Calculated properties

When A-site-ordered BaYMn₂O₆ (C2/m) is calculated with r2SCAN+U, the cell volume per atom is 12 A^3/atom. Experiment gives BaYMn2O6 (P2) a volume of 11.58 Å³/atom (diffraction).

We ran HISS on MgCuF4 (P21/c) and found that its cell volume per atom is 11 A^3/atom.